Calculated properties

When BeZnTe2 in Pmn21, no. 31 (uniaxial strain ∥ [001]: -2.4%) is calculated with PET-MAD-S 1.6+D3(BJ) (machine-learned potential), the volume per atom is 24.8 Å³ per atom.

We ran DFT (r2SCAN) on the (21-31) face of Ca3TaO6 in R-3, no. 148 (terminated by a half-occupied layer of O, with Ta, 2 O and O beneath and, on the other side, terminated by a half-occupied layer of O, with O, O, CaO2, 2 Ca, Ta, 2 Ca, CaO2, O, O, 2 O and Ta beneath) and found that its mean E_surf is 0.69 J/m2 and its average tensile surface stress (τ11 + τ22)/2 is 0.7 N/m.

When the GaAs(111)B/GaP(111)A interface, lattice match 4 is calculated with r²SCAN+rVV10 with dielectric-dependent hybrid r²SCAN band edges (remark: not checked against measurements), the valence band offset ΔEv (positive if lower in GaP) is 0.59 eV.

We ran DFT (r2SCAN) on BaPtSn2 in R-3m and found that its absorption cross section per unit volume of a small sphere in water from 400 to 700 nm is 17 μm²/μm³ and its absorption cross section per unit volume of a small sphere in water from 700 to 1350 nm is 7.8 μm²/μm³.

We ran DFT (r2SCAN) on YRhSn in Pnma, no. 62 and found that its orbital-resolved DOS at EF for Y 4d (eV⁻¹ per Y atom) is 0.54, its orbital-resolved DOS at EF for Rh 4d (eV⁻¹ per Rh atom) is 0.50, its orbital-resolved DOS at EF for Sn 5s (eV⁻¹ per Sn atom) is 0.026 and its orbital-resolved DOS at EF for Sn 5p (eV⁻¹ per Sn atom) is 0.40.

When CaTaNbO6 in P3 is calculated with r²SCANh, the ion-clamped dielectric constant is 3.89, the lowest zone-center optical phonon frequency is 88 1/cm and the highest zone-centre phonon wavenumber with the longitudinal-optical (LO) correction is 801 1/cm.

When BaLa2Te4 in Pnma, no. 62 is calculated with r²SCAN+rVV10, the bulk elastic modulus is 39 GPa.

When O1-NiO2 in P-3m1, no. 164 (uniaxial strain ∥ [1-100]: -0.8%) is calculated with optB88-vdW (remark: doubtful: it relaxed to a cell whose proportions differ from the given one's by over 8%), the CBM effective mass is 0.77 m_e.

When RbCdBr3 in Pnma, no. 62 is calculated with r²SCAN+rVV10 shifted to the HSE06 gap, the long-wavelength refractive index is 1.87, the ion-clamped dielectric constant is 3.50, the n(589 nm) is 1.92, the long-wavelength birefringence is 0.015, the birefringence value (Δn) at λ = 589 nm is 0.016 and the νd is 28.

When Bi4(P2Se6)3 in P-1, no. 2 is calculated with r²SCAN+rVV10 shifted to the HSE06 gap, the long-wavelength refractive index is 3.10, the ion-clamped dielectric constant is 9.64, the n(589 nm) is 3.67, the long-wavelength birefringence is 0.080, the birefringence value (Δn) at λ = 589 nm is 0.159 and the direct absorption onset at α = 1 μm⁻¹ is 2.23 eV.

When CuMoF5 in P-1, no. 2 (start: HSE06) is calculated with G0W0@HSE06, the bandgap from single-shot GW on top of HSE06 is 3.79 eV, the spin-conserving Eg^dir (G0W0/HSE06) is 3.80 eV, the CBM exchange splitting (G0W0, HSE06 starting point) is 0.00 eV and the exchange splitting of the valence band maximum from G0W0 on top of HSE06 is 0.00 eV.

We ran DFT (r2SCAN) on YRh2PdGa4 in R-3m, no. 166 and found that its real permittivity ε′ at 633 nm is -3.2 and its imaginary part of the relative permittivity at 633 nm is 14.

We ran r²SCAN+rVV10 on a Cu(111)/KAuO2(011) stack and found that its closest atomic contact across the interface is 1.98 Å and its potential step due to the interface dipole is 0.881 eV.

We ran r²SCAN+SOC on holes in Ba3In2(PO4)4 in P21/c, no. 14 (remark: The holes are so heavy that they may hop rather than move in bands, which the calculation assumes) and found that its Seebeck coefficient S at room temperature and doping concentration 1e+18 cm⁻³ is 726 μV/K, its Seebeck coefficient S at room temperature and doping concentration 1e+19 cm⁻³ is 528 μV/K, its Seebeck coefficient S at room temperature and doping concentration 1e+20 cm⁻³ is 330 μV/K and its Seebeck coefficient S at room temperature and doping concentration 1e+21 cm⁻³ is 133 μV/K.

When a-As9Ge16Se68Si7 is calculated with r²SCAN+rVV10 (remark: a learned potential made the glass; its conductivities tend to be high), the Cahill-Pohl minimum thermal conductivity at room temperature is 0.25 W/mK, the Cahill-Pohl lower limit to the thermal conductivity at high T is 0.25 W/mK, the longitudinal speed of sound is 2.09 km s⁻¹ and the transverse sound velocity is 1.16 km s⁻¹.

When RbTlMoBr6 in P-31c is calculated with r²SCAN+U+rVV10, the absolute difference between majority- and minority-spin VBM energies is 0.67 eV and the opposite-spin conduction band edge above the CBM is 2.78 eV.

When Mo2Re2S5Se3 in Pm, no. 6 is calculated with rVV10, the heat of formation is -0.55 eV atom⁻¹.

When Sr4Pd2Au in R-3m, no. 166 (R-3m atomic arrangement with 50% mixed pairs) is calculated with DFT (r2SCAN), the average DOS within approximately ±0.4 eV of the Fermi level is 0.494 states/eV per atom and the energy difference ΔE with respect to the R-3m arrangement having 100% dissimilar-atom pairs is -7.228 meV per atom.

When zircon DyVO4 is calculated with PBE0, the aggregate shear modulus is 54.9 GPa, the E_iso is 146 GPa, the isotropic Poisson's ratio is 0.328, the stiffness matrix element C11 is 254 GPa, the stiffness matrix element C12 is 47.5 GPa and the stiffness matrix element C13 is 89.7 GPa. Experimentally, it has a C11 of 242 GPa (tetragonal I4_1/amd, 298 K, Brillouin scattering) and a C12 of 50 GPa.

We ran DFT (r2SCAN) on Ca3Ni in Pnma (remark: metallic, and in good metals electrons carry most of the heat) and found that its B/G is 1.92, its vl is 4.08 km s⁻¹, its shear wave velocity is 2.26 km s⁻¹, its Debye-averaged speed of sound is 2.52 km s⁻¹, its θD is 236 K and its minimum lattice thermal conductivity κ_min is 0.47 W/mK.

We ran DFT (r2SCAN) on Sc4OsCl4 in C2/c, no. 15 and found that its largest phonon frequency in the Brillouin zone is 346 1/cm, its mean phonon frequency is 185 1/cm, its Debye temperature θD from the average phonon frequency is 355 K, its largest gap in the phonon spectrum is 0 1/cm, its ZPE is 34.4 meV per atom and its constant-volume specific heat capacity at 298 K is 0.408 J/g·K.

We ran DFT (r2SCAN) on the 121Sb Mössbauer spectrum of orthorhombic perovskite NaSbO3 and found that its Sb Mössbauer isomer shift with respect to InSb is 8.64 mm/s, its Sb quadrupole coupling constant is 0.57 mm/s, its Vzz(Sb) is -1.29 ×10²¹ V/m² and its electric field gradient asymmetry η at the antimony nucleus is 0.90.

When rutile NiF2 (600 K) is calculated with r²SCAN+U, the 50% thermal conductivity accumulation frequency is 108 1/cm and the 90% thermal conductivity accumulation frequency is 227 1/cm.

When K2AgF5 in C2/c, no. 15 is calculated with hybrid DFT (HSE06), the maximum absolute site-projected moment within Ag spheres is 0.96 μ_B and the maximum absolute site-projected moment within F spheres is 0.17 μ_B.

When Zn5Se3STe in Cm, no. 8 (biaxial ε∥ = +1%, (001) plane) is calculated with DFT (LDA), the volume per atom is 22.4 Å³ per atom.

When AlB2N2As in P3m1, no. 156 is calculated with DFT (r2SCAN), the median optical transition energy is 7.702 eV.

When ThZnPN in R-3m, no. 166 is calculated with DFT (r2SCAN), the basal-plane hole effective mass is 0.45 m_e and the m*h,∥c is 2.4 m_e.

When the WSe2(0001)/HgF2(111) interface is calculated with r²SCAN+rVV10 with HSE06 band edges, the valence band offset ΔEv (positive if lower in HgF2) is 2.13 eV and the conduction band offset ΔEc (positive if lower in HgF2) is 1.06 eV.

When MnPt5Si in P4/mmm is calculated with r²SCAN+SOC, the MAE per unit volume is -4.92 MJ/m³, the magnetic anisotropy energy (MAE) is -3.3 meV per magnetic atom and the spin magnetization is 0.48 T.

When Ba3Pd4In4 in Immm, no. 71 is calculated with DFT (r2SCAN), the electronic density of states at the Fermi level N(EF) is 0.39 per eV per atom.

When C14H12Ag2F6N4O4 in P-1, no. 2 is calculated with rVV10, the volume per atom is 10.4 Å³ per atom. When it is measured, the volume is 10.90 Å³/atom (293 K, diffraction).

When ScFePt6 in P4/mmm, no. 123 is calculated with DFT (r2SCAN), the C11 is 323 GPa, the C12 is 184 GPa, the C13 is 188 GPa, the C33 is 327 GPa, the C44 is 126 GPa and the C66 is 119 GPa.